{"formula": "AgAuAl intermetallic", "sg": "I4mm", "xc": "DFT (r2SCAN)", "Re ε_r at 633 nm wavelength": -12, "imaginary relative permittivity (2nk) at 633 nm": 16}
{"formula": "Nb2Mo2CN2", "sg": "Imm2", "xc": "DFT (PBEsol)", "minimum optical phonon frequency ω_min at the Γ point (imaginary modes negative) [1/cm]": -130.7}
{"formula": "Sr2Au3Zn6 intermetallic", "sg": "P-62m", "xc": "DFT (r2SCAN)", "plasma frequency [eV]": 4.79, "v_F,rms [×10⁵ m/s]": 6.79, "bulk resistivity × electron mean free path [×10⁻¹⁶ Ω m²]": 15.5, "minimum plasma frequency [eV]": 4.34, "ħω_p (max) [eV]": 5.58, "figure of merit ρλ along the optimal transport axis [×10⁻¹⁶ Ω m²]": 11.2}
{"formula": "Ni5Al3Si2", "sg": "Cmcm", "xc": "DFT (r2SCAN)", "R(450 nm) [%]": 39, "R(550 nm) [%]": 41, "R(633 nm) [%]": 50, "R(650 nm) [%]": 52}
{"formula": "rubidium copper gallium fluoride RbCuGaF6", "sg": "C2", "xc": "hybrid DFT (HSE06)", "computed direct gap E_g^dir [eV]": 4.77}
{"formula": "amorphous InGaZnO (atomic ratio In:Ga:Zn:O = 14.3:14.3:14.3:57.1)", "case": "nickel-for-indium substitution (Ni_In)", "xc": "hybrid DFT (HSE06)", "remark": "this method missed its lab check; a learned potential made the glass; often inside a band", "std. dev. over sites, vertical level vs. VBM, 0 → -1 [eV]": 0.27}
{"formula": "Ca4As2S", "sg": "I-42d", "xc": "hybrid DFT (HSE06)", "computed direct gap E_g^dir [eV]": 2.37, "computed E_gap with SO coupling [eV]": 2.30}
{"formula": "ErMoO4Cl", "sg": "C2/m", "xc": "DFT (r2SCAN)", "remark": "4f levels left out", "linear pressure coefficient of E_g [meV/GPa]": 2.1, "computed change in band gap per unit volumetric strain [eV]": -0.17, "computed direct-gap volume deformation potential a_V [eV]": -0.87, "B [GPa]": 82.2}
{"formula": "Co2Zn11", "sg": "I-43m", "xc": "DFT (r2SCAN)", "plasma frequency [eV]": 3.53, "v_F,rms [×10⁵ m/s]": 4.61, "bulk resistivity × electron mean free path [×10⁻¹⁶ Ω m²]": 30.5, "current spin polarisation P [%]": 90}
{"formula": "half-Heusler YPtBi", "xc": "DFT (r2SCAN)", "relative total energy ΔE of the ZrBeSi-type polymorph [meV per atom]": 297}
{"formula": "rubidium hafnium fluoride RbHfF5", "sg": "Cmce", "case": "Ta substituting for Hf", "xc": "r2SCAN with HSE06 band edges", "charge-state transition level (0/+1) referenced to the VBM [eV]": 6.37, "charge-state transition level (0/+1) under the CBM [eV]": 2.75}
{"formula": "manganese boride MnB4", "sg": "Pnnm", "xc": "DFT (r2SCAN)", "average interband ε_2 from 800 to 2500 nm": 13.4, "mean absorption cross section per unit volume of a small sphere in water at wavelengths from 700 to 1350 nm [μm² per μm³]": 4.1, "mean absorption cross section per unit volume of a small sphere in water at wavelengths from 400 to 700 nm [μm² per μm³]": 7.9}
{"formula": "Na3Mg4InSi8O22F2", "sg": "P1", "xc": "a hybrid's calculation of manganese's light (HSE06 ΔSCF on r2SCAN+U's structure, scaled to measurement)", "luminescence energy of divalent manganese [eV]": 1.95}
{"formula": "DyH2Br", "sg": "R-3m", "xc": "r2SCAN+rVV10", "d_NN(Dy–H) [angstrom]": 2.16, "d_NN(Dy–Br) [angstrom]": 2.89}
{"formula": "strontium titanium zirconium oxide Sr3Ti2ZrO9", "sg": "P-3m1", "xc": "DFT (PBEsol)", "heat of formation [eV/atom]": -3.3}
{"formula": "NpP2S7", "sg": "Fddd", "xc": "r2SCAN+rVV10", "atomic volume [Å³/atom]": 26}